Computed values

At the DFT-HSE06 level, trigonal Fr3PbHg2F9 (space group P-3m1, no. 164) shows a computed minimum direct band gap of 3.97 eV, a computed E_g^SOC of 2.63 eV and a computed E_g^dir (with SOC) of 3.87 eV.
At the DFT-HSE06 level, tetragonal double perovskite barium yttrium tantalate shows a computed minimum direct band gap of 5.08 eV, a computed E_g^SOC of 5.02 eV and a computed E_g^dir (with SOC) of 5.02 eV. When Ba2YTaO6 (Fm-3m) is measured, the band gap is 4.6 eV (powder, diffuse reflectance).
At the DFT-HSE06 level, monoclinic Sr2Ti6O11N2 (space group Cm, no. 8) shows a computed minimum direct band gap of 3.64 eV and a computed E_g^SOC of 3.62 eV.
According to DFT-HSE06, orthorhombic Bi2ZnO5 (space group Pbca, no. 61) has a computed minimum direct band gap of 1.40 eV, a computed E_g^SOC of 1.41 eV and a computed E_g^dir (with SOC) of 1.41 eV.